With r²SCAN+DMFT at 600 K, paramagnetic, we obtain for orthorhombic Ti2O3 (titanium(III) oxide) [Immm, No. 71] (double counting: following, bands: r2scan, kelvin: 600) a DMFT band gap in the paramagnetic phase of 0.0 eV, a largest long-lived local moment along one axis in paramagnetic DMFT of 0.28 Bohr magnetons and a largest DMFT instantaneous on-site magnetic moment (z component) of 1.31 Bohr magnetons. As measured, Ti2O3 (corundum, R-3c) has a band gap of 0.2 eV (optical conductivity).